First-principles data

## monoclinic Ba2Ni2Al in C2/c
r²SCAN results
spectral extent of optical hyperbolicity: 0.00 eV
mean imaginary dielectric constant ε₂ due to interband transitions at wavelengths of 800 to 2500 nm: 31

## cubic LuNi2O4 in Fd-3m
HSE06 results
calculated energy gap for one spin direction: 5.15 eV

## orthorhombic La3Pd4As4 in Immm
r²SCAN results
As 4s orbital occupancy per atom: 1.5
occupied As 4s band centre relative to EF: -11.53 eV
As 4p orbital occupancy per atom: 3.6
occupied As 4p band centre relative to EF: -3.61 eV

## ilmenite NiTiO3 in R-3
rigid-ion Morse (force field) results
remark: not the ground state
volume per atom: 10.4 Å^3/atom
observed: volume 10.11 Å³/atom (diffraction)

## cubic Ta in Pm-3n
r²SCAN+rVV10 results
heat of formation: 0.02 eV/atom

## Ti4MoTe4 in I4/m, wavelength: 633, thickness: 10
PBEsol results
average C_abs/V of a small sphere in water (λ = 400–700 nm): 15.1 μm² per μm³
average C_abs/V of a small sphere in water (λ = 700–1350 nm): 5.5 μm² per μm³
average interband ε2 from 800 to 2500 nm: 33.2

## kawazulite (Bi2Te2Se), Te_i
r²SCAN+rVV10 with HSE06 band edges results
trap level Et − Ev (+/0): 0.43 eV
donor ionization energy (+/0): 0.27 eV

## Ba4SrIn2 in R-3m
r²SCAN results
C11: 27.2 GPa
C12: 17.3 GPa
C13: 7.8 GPa
C33: 32.3 GPa
C44: 11.2 GPa
C14: -0.9 GPa

## tetragonal Li7O2BrCl2 in I4/mmm
r²SCAN results
bulk elastic modulus: 47 GPa

## tetragonal Ba2TbNbO6 in I4/m, 300 K
r²SCAN results
κL: 1.6 W/mK
isotope-pure lattice thermal conductivity (LTC): 1.6 W/mK
lattice thermal conductivity including grain-boundary scattering (100 nm grains): 1.5 W/mK
lattice thermal diffusivity: 0.69 mm²/s
volumetric heat capacity at constant volume: 2.29 MJ/(m³ K)
heat-capacity-weighted phonon–phonon linewidth in per cent of frequency: 6.2

## rhombohedral In2Ga2NSb3 in R-3m
HSE12s results
remark: doubtful
density of states within about 0.2 eV of the Fermi energy: 0.401 states/eV per atom

## orthorhombic CaY2S4 in Pnma, positive charge carriers (holes)
r²SCAN + spin-orbit coupling results
Seebeck coefficient S at T = 900 K and doping concentration 1e+18 cm⁻³: 654 μV/K
Seebeck coefficient S at T = 900 K and doping concentration 1e+19 cm⁻³: 456 μV/K
Seebeck coefficient S at T = 900 K and doping concentration 1e+20 cm⁻³: 262 μV/K
Seebeck coefficient S at T = 900 K and doping concentration 1e+21 cm⁻³: 97 μV/K

## trigonal Li2Fe2Os2O9 in P-3c1
r²SCAN results
remark: with spin-orbit coupling
E_compound − E_competing phases: 33 meV per atom

## monoclinic NiRh5In6 in P2/m
r²SCAN results
C44: 77.5 GPa
C55: 32.2 GPa
C66: 79.0 GPa
C15: -15.2 GPa
C25: 15.5 GPa
C35: -5.5 GPa

## BaCa3Al8 in R3m
r²SCAN results
remark: metallic, and in good metals electrons carry most of the heat
Pugh's ratio B/G: 1.44
speed of longitudinal sound waves: 5.98 km/s
transverse speed of sound: 3.59 km/s
average elastic wave velocity vm: 3.97 km/s
Debye temperature θD: 420 K
minimum lattice thermal conductivity: 0.92 W/mK

## monoclinic K2MnPO3F4 in P2_1/c
r²SCAN+U results
energy offset ΔE to the next same-spin valence band: 0.07 eV

## monoclinic ZnCdSi2Ge2O10 in C2
HSE06 results
calculated energy band gap: 3.97 eV

## monoclinic Ca3Al2Sn4 in C2/m
r²SCAN results
aluminum electric field gradient (Vzz): 1.26 ×10²¹ V/m²
EFG asymmetry (Al): 0.41
magnitude of the Al quadrupole coupling constant: 4.48 MHz
position of the highest-frequency peak in the aluminum NQR spectrum: 1.30 MHz

## trigonal Pt2InS3 in P-3m1
r²SCAN results
reflection dip wavelength λ_dip: 650 nm
dip reflectance: 30 %

## orthorhombic Sr2Al2O5 in Ima2, Dy_Sr, growth conditions giving the lowest defect formation energy
r²SCAN with HSE06 band edges results
E_f(q = +1, EF = E_VBM): -3.53 eV

## BiOCl/MgAl2S4 bilayer
HSE06 with r²SCAN's spin-orbit shift results
calculated band gap of MgAl2S4: 3.02 eV
calculated band gap of BiOCl: 3.51 eV

## orthorhombic LiCe2N3 in Immm
r²SCAN results
energy above hull (E_hull): 13 meV per atom
E_coh per atom: 5.36 eV/atom
calculated density: 6.05 g/cm^3

## Lu3Ga5O12 garnet
r²SCAN results
Ga–O nearest-neighbor distance: 1.84 Å
Lu–O nearest-neighbor distance: 2.31 Å

## monoclinic Pb6S2Se3Te in P2/m
LDA results
remark: doubtful: it includes the strain energy of another functional's geometry
heat of formation: -0.49 eV/atom

## MgSc2HfS6 in R3
r²SCAN results
αe: 1.91
polaron binding energy for electrons: 87 meV
effective mass of the electron polaron: 1.7 mₑ
Frohlich coupling strength for holes: 1.32
binding energy of the hole polaron: 60 meV
effective mass of the hole polaron: 0.79 mₑ

## Li3Ca2IrO6 in C2/m, 193Ir Mössbauer spectrum
r²SCAN results
isomer shift (IS) at the Ir site relative to Ir metal: -0.08 mm/s

## Ga2PSb in Cm, (010) surface, 8.2 Å film
r²SCAN results
E_vac − E_VBM: 5.12 eV

## rhombohedral Na3Sc3PuS8 in R-3m
r²SCAN results
Sc–S nearest-neighbor distance: 2.60 Å
Pu–S nearest-neighbor distance: 2.67 Å
Na–S nearest-neighbor distance: 2.88 Å

## monoclinic Li3YI6 in C2
r²SCAN+rVV10 results
average net Bader charge per Li atom: 0.91 e
average net Bader charge per Y atom: 1.98 e
average net Bader charge per I atom: -0.79 e

## tetragonal TiMo2Pt in P4_2/mmc
EAM (force field) results
minimum optical phonon frequency ω_min at the Γ point (imaginary modes negative): 85.20 cm⁻¹

## Ba3InAlSi2 in Imm2
r²SCAN results
Al 3p orbital occupancy per atom: 2.5
occupied Al 3p band centre relative to EF: -2.58 eV
Si 3p orbital occupancy per atom: 3.7
occupied Si 3p band centre relative to EF: -1.73 eV

## amorphous antimony-tellurium-selenium-sulfur (39 at.% Sb, 14 at.% Te, 28 at.% Se and 19 at.% S)
r²SCAN+rVV10 results
remark: a learned potential made the glass
isochoric specific heat capacity from harmonic phonons at 500 K: 0.262 J/(g K)
isochoric specific heat capacity from harmonic phonons at 600 K: 0.264 J/(g K)